Computed values

formula; symmetry; system; theory; remark; result; measured
Br8 Cs3 Cu2 Mn1; No. 164; -; r2SCAN+U+rVV10; -; "energy above hull 49 meV/atom; states at Fermi level 0.39 per eV per atom; unenhanced Sommerfeld coefficient 13.0 mJ/(mol K²); density 4.33 g/cm³"; -
Sr4Bi2O; I4mm; -; r2SCAN+rVV10, harmonic, at constant volume; -; harmonic heat capacity at 298 K by r2SCAN 168.0 J/(mol K); -
C1 Y6 Zn23; No. 225; -; r2SCAN meta-GGA; -; "energy above hull 0.0 meV/atom; cohesive energy 2.60 eV/atom; states at Fermi level 0.34 per eV per atom; unenhanced Sommerfeld coefficient 24.0 mJ/(mol K²); density 6.90 g/cm³"; -
Ca1 Se2 Y1; No. 166; -; r2SCAN+rVV10; -; "energy above hull 16 meV/atom; cohesive energy 5.17 eV/atom; states at Fermi level 0.36 per eV per atom; unenhanced Sommerfeld coefficient 3.40 mJ/(mol K²); density 4.88 g/cm³"; -
MgMnB4; Cmmm; -; r2SCAN meta-GGA; -; "energy above hull 7 meV/atom; cohesive energy 5.24 eV/atom; states at Fermi level 0.09 per eV per atom; unenhanced Sommerfeld coefficient 1.26 mJ/(mol K²); density 3.90 g/cm³"; -
F4 Zr1; No. 14; -; r2SCAN meta-GGA; -; "isochoric heat capacity (50 K) 12.5 J/(mol K); isochoric heat capacity (100 K) 42.5 J/(mol K); isochoric heat capacity (200 K) 84.0 J/(mol K); isochoric heat capacity (298 K) 102.5 J/(mol K); isochoric heat capacity (600 K) 118.5 J/(mol K); isochoric heat capacity (1000 K) 122.5 J/(mol K)"; F4 Zr1 (C2/c): heat capacity = 24.76 cal/(mol K) (298 K)
Au1 In2 Pd2; No. 127; -; r2SCAN meta-GGA; -; "energy above hull 39 meV/atom; cohesive energy 3.72 eV/atom; states at Fermi level 0.34 per eV per atom; unenhanced Sommerfeld coefficient 4.00 mJ/(mol K²); density 11.67 g/cm³; formation energy with spin-orbit coupling -0.431 eV/atom"; -
Mn1 O7 Sr3 Ti1; No. 107; -; r2SCAN+U; -; "vibrational entropy (50 K) 13 J/(mol K); vibrational entropy (100 K) 60 J/(mol K); vibrational entropy (200 K) 167 J/(mol K); vibrational entropy (298 K) 256 J/(mol K); vibrational entropy (600 K) 442 J/(mol K); vibrational entropy (1000 K) 589 J/(mol K)"; -
YBiSe3; R3m; -; r2SCAN+rVV10; -; "vibrational entropy (50 K) 32.5 J/(mol K); vibrational entropy (100 K) 85.0 J/(mol K); vibrational entropy (200 K) 159.5 J/(mol K); vibrational entropy (298 K) 206.5 J/(mol K); vibrational entropy (600 K) 292.5 J/(mol K); vibrational entropy (1000 K) 355.5 J/(mol K)"; -
Co5 Cu1; No. 65; -; PBEsol+DMFT; -; electronic heat capacity coefficient γ 171.78 mJ/(mol K²); -
Ge4 Pt2 Rh1(010); No. 12; 5.0 Å film; PBEsol+DMFT; -; electronic heat capacity coefficient γ 7.518 mJ/(mol K²); -
La1 Se5 Y4; No. 12; -; r2SCAN meta-GGA; -; "energy above hull 6 meV/atom; cohesive energy 5.36 eV/atom; states at Fermi level 0.49 per eV per atom; unenhanced Sommerfeld coefficient 11.6 mJ/(mol K²); density 5.96 g/cm³"; -
glassy Ni0.66W0.34; -; -; r2SCAN meta-GGA; "a learned potential made the glass; some cells are partly ordered"; "vibrational entropy at 300 K 3.93 k_B per atom; zero-point energy 33.4 meV/atom"; -
Ca1 In9 Sc2; No. 123; -; r2SCAN meta-GGA; -; "energy above hull 19 meV/atom; cohesive energy 3.04 eV/atom; states at Fermi level 0.49 per eV per atom; unenhanced Sommerfeld coefficient 13.8 mJ/(mol K²); density 6.82 g/cm³"; -
rutile RuO2; -; -; r2SCAN meta-GGA; -; "energy above hull 0.0 meV/atom; cohesive energy 5.19 eV/atom; states at Fermi level 0.38 per eV per atom; unenhanced Sommerfeld coefficient 2.70 mJ/(mol K²); density 7.03 g/cm³"; cohesive energy = 5.02 eV per atom (heats of formation), Sommerfeld coefficient = 5.13 mJ/(mol K²) (from 1.1 to 10 K, from the heat capacity, on a single crystal), density = 7.05 g/cm³ (tetragonal, 298 K)
Ge1 O6 Ru2; No. 162; -; PBEsol+DMFT; -; electronic heat capacity coefficient γ 45.009 mJ/(mol K²); -
In6 Ti1 Zr5; No. 71; -; r2SCAN meta-GGA; -; "energy above hull 8 meV/atom; cohesive energy 4.36 eV/atom; states at Fermi level 0.58 per eV per atom; unenhanced Sommerfeld coefficient 16.3 mJ/(mol K²); density 7.67 g/cm³"; -
B4 Ru5 Ti2; No. 55; -; r2SCAN meta-GGA; -; "energy above hull 3 meV/atom; cohesive energy 6.57 eV/atom; states at Fermi level 0.31 per eV per atom; unenhanced Sommerfeld coefficient 8.0 mJ/(mol K²); density 8.76 g/cm³"; -
CaSO4; I-42m; -; r2SCAN+rVV10, harmonic; -; "ratio of the lowest phonon gap's upper edge to its lower (1 if there is no gap) by r2SCAN 1.23; zero-point energy by r2SCAN 91.6 meV per atom; vibrational entropy at 298 K by r2SCAN with dispersion forces 103.8 J/(mol K)"; CaSO4 (anhydrite, Cmcm): standard entropy = 107 J/(mol K) (298.15 K)
Nb5Pd4Pt; P4/mmm; -; r2SCAN meta-GGA; -; "energy above hull 60 meV/atom; cohesive energy 5.81 eV/atom; states at Fermi level 0.71 per eV per atom; unenhanced Sommerfeld coefficient 16.8 mJ/(mol K²); density 11.19 g/cm³; formation energy with spin-orbit coupling -0.383 eV/atom"; -
face-centered cubic Sm; -; -; r2SCAN meta-GGA; -; "states at Fermi level 1.24 per eV per atom; unenhanced Sommerfeld coefficient 2.92 mJ/(mol K²); density 7.39 g/cm³"; "Sm (trigonal, R-3m): density = 7.53 g/cm³; Sm (α, R-3m): Sommerfeld coefficient = 8.1 mJ/(mol K²)"
La4HfN5; I4; -; r2SCAN meta-GGA; -; "energy above hull 25 meV/atom; cohesive energy 6.21 eV/atom; states at Fermi level 0.21 per eV per atom; unenhanced Sommerfeld coefficient 5.0 mJ/(mol K²); density 7.79 g/cm³; formation energy with spin-orbit coupling -1.604 eV/atom"; -
Sb1 Te2 Ti2; No. 166; -; r2SCAN+rVV10; -; "energy above hull 75 meV/atom; cohesive energy 4.20 eV/atom; states at Fermi level 0.61 per eV per atom; unenhanced Sommerfeld coefficient 7.20 mJ/(mol K²); density 6.22 g/cm³; formation energy with spin-orbit coupling -0.671 eV/atom"; -
Gd1 Ru4 Sn6; No. 121; -; r2SCAN meta-GGA; -; "energy above hull 0.0 meV/atom; cohesive energy 4.76 eV/atom; states at Fermi level 0.58 per eV per atom; unenhanced Sommerfeld coefficient 15.0 mJ/(mol K²); density 9.13 g/cm³; formation energy with spin-orbit coupling -0.325 eV/atom"; -